DFT results

Q: What does r2SCAN+rVV10 give for In2AsP (space group I-42d, No. 122) (at 300 K)?
A: The frequency below which heat is carried (50%) is 35 cm-1 and the frequency below which heat is carried (90%) is 62 cm-1.

Task: estimate the r2SCAN result for β-calcium tetraborate (remark: signs depend on the cell's orientation).
Answer: electrons' part of the Pockels coefficient (r13) -0.41 pm/V, electrons' part of the Pockels coefficient (r23) -0.30 pm/V, electrons' part of the Pockels coefficient (r51) -0.41 pm/V, electrons' part of the Pockels coefficient (r42) -0.30 pm/V and electrons' part of the Pockels coefficient (r33) 0.62 pm/V

Task: estimate the r2SCAN result for Ni6Mg5Ge (space group Immm, No. 71).
Answer: states at the Fermi level 0.59 per eV per atom

Task: estimate the r2SCAN+rVV10 result for the 121Sb Mössbauer effect in AuCaBaSb (space group F-43m, No. 216).
Answer: isomer shift against InSb (Sb) 0.65 mm/s and quadrupole coupling (Sb) 0.00 mm/s

Q: What does r2SCAN+rVV10 give for a neutral O vacancy in ilmenite-type TiSnO3 (space group R-3) (O-rich)?
A: The unrelaxed formation energy is 5.59 eV and the change of net moment is 0.0 μB.

Q: What does HSE06 give for C3H5LiO4(10-2) (space group P21/c, No. 14) (a half-occupied layer of H termination above LiO, from the bulk band edges)?
A: The surface ionization energy is 7.36 eV.

Q: What does r2SCAN and r2SCAN+rVV10 give for VAg3Se2S2 (space group Cmm2, No. 35) (remark: signs depend on the cell's orientation)?
A: The electrons' part of the Pockels coefficient (r33) is 1.51 pm/V, the electrons' part of the Pockels coefficient (r13) is 0.53 pm/V, the electrons' part of the Pockels coefficient (r51) is 0.53 pm/V, the electrons' part of the Pockels coefficient (r23) is 0.09 pm/V and the electrons' part of the Pockels coefficient (r42) is 0.09 pm/V.

Task: estimate the r2SCAN result for PbO2 (space group C2/m).
Answer: bulk over shear modulus 2.34, longitudinal sound speed 3.48 km/s, transverse sound speed 1.81 km/s, mean sound speed 2.03 km/s, Debye temperature 247 K and minimum lattice thermal conductivity 0.66 W/(m K)

Task: estimate the r2SCAN result for ScLaS2 (space group R-3m, No. 166).
Answer: bulk modulus 93 GPa

Q: What does r2SCAN give for RhYSi (space group P21/c, No. 14)?
A: The mean Bader basin volume (Y) is 15.0 Å³, the mean Bader basin volume (Rh) is 23.0 Å³ and the mean Bader basin volume (Si) is 17.6 Å³.

Task: estimate the r2SCAN result for CaSrH2Cl2 (space group P4mm, No. 99).
Answer: hole mass (in the ab plane) 5.5 m_e and hole mass (along c) 19 m_e

Q: What does rev-vdW-DF2 give for Sn2MnO2Cl2 (space group C2/m, No. 12) (spins parallel)?
A: The lattice constant a is 11.96 Å, the lattice constant b is 3.644 Å, the lattice constant c is 7.759 Å, the density is 4.705 g/cm³ and the mean distance to the nearest neighbour is 2.255 Å.

Task: estimate the PET-OMAD-S (machine-learned potential) result for NaCl-type caesium iodide.
Answer: volume 55.6 Å³/atom
When CsI (Pm-3m) is measured, the volume is 47.62 Å³/atom (diffraction).

Task: estimate the GLLB-SC result for Na2SeS (space group P63mc) (+1.6% biaxial strain in the (10-10) plane).
Answer: hole mass (harmonic mean over directions) 1.055 m_e

Q: What does r2SCAN shifted to the HSE06 gap give for Fe2Ba2As2N (space group C2/m, No. 12)?
A: The refractive index at long wavelengths is 3.35, the electronic permittivity is 11.2, the refractive index at 589 nm is 4.08, the birefringence at long wavelengths is 0.493, the birefringence at 589 nm is 1.749 and the onset of direct absorption at 1 per μm is 1.52 eV.

Q: What does r2SCAN+rVV10 and r2SCAN give for GaGeSbSe (space group P3m1, No. 156)?
A: The mean electronic permittivity is 10.70.

Task: estimate the r2SCAN result for W13Nb3 (space group Amm2, No. 38).
Answer: electrons per atom (filled shells, Nb 4d) 4.3, band centre from the Fermi level (filled shells, Nb 4d) -2.51 eV, electrons per atom (filled shells, W 5d) 4.9 and band centre from the Fermi level (filled shells, W 5d) -2.84 eV

Task: estimate the HSE06 result for SnCdAg2SeS3(11-2) (space group Cm, No. 8) (Ag termination above S, from the bulk band edges).
Answer: surface electron affinity 5.03 eV

Q: What does r2SCAN give for PuY2CeO8 (space group Pmmm, No. 47)?
A: The hole mass (along c) is 1.7 m_e, the hole mass (along a) is 3.5 m_e and the hole mass (along b) is 4.7 m_e.

Q: What does r2SCAN give for YSr2 (space group R-3m, No. 166)?
A: The resistivity times mean free path, ρλ (along c) is 14.44 10⁻¹⁶ Ω m².

Q: What does r2SCAN give for Sc4GaN5 (space group I4/m)?
A: The density is 4.81 g/cm³, the energy above competing phases is 142 meV/atom and the cohesive energy is 6.02 eV/atom.

Q: What does r2SCAN give for NpPdSrO6 (space group P-31c, No. 163)?
A: The electrons per atom (filled shells, Pd 4d) is 7.8, the band centre from the valence band top (filled shells, Pd 4d) is -4.09 eV, the electrons per atom (filled shells, Np 6d) is 1.6, the band centre from the valence band top (filled shells, Np 6d) is -3.92 eV, the electrons per atom (filled shells, Np 5f) is 3.6 and the band centre from the valence band top (filled shells, Np 5f) is -1.59 eV.

Q: What does r2SCAN + spin-orbit coupling give for hole carriers in BiYSe3 (space group P21/m, No. 11) (remark: The undoped crystal's own electrons and holes change the coefficient by 10 μV/K or more up to 10¹⁸ per cm³ at 900 K, and the second set's often at heavier doping and lower temperature too. Those values hang on the gap, and on giving electrons and holes the same relaxation time. r2SCAN usually makes a gap too narrow. HSE06 gives these bands a gap of 1.04 eV)?
A: The Seebeck coefficient at 600 K (doping 1e+18 per cm³) is 569 μV/K, the Seebeck coefficient at 600 K (doping 1e+19 per cm³) is 372 μV/K, the Seebeck coefficient at 600 K (doping 1e+20 per cm³) is 185 μV/K and the Seebeck coefficient at 600 K (doping 1e+21 per cm³) is 83 μV/K.

Task: estimate the LDA (VWN) result for TiZnPb2 (space group P4/mmm) (remark: doubtful).
Answer: mean Fermi velocity 4.737 10⁵ m/s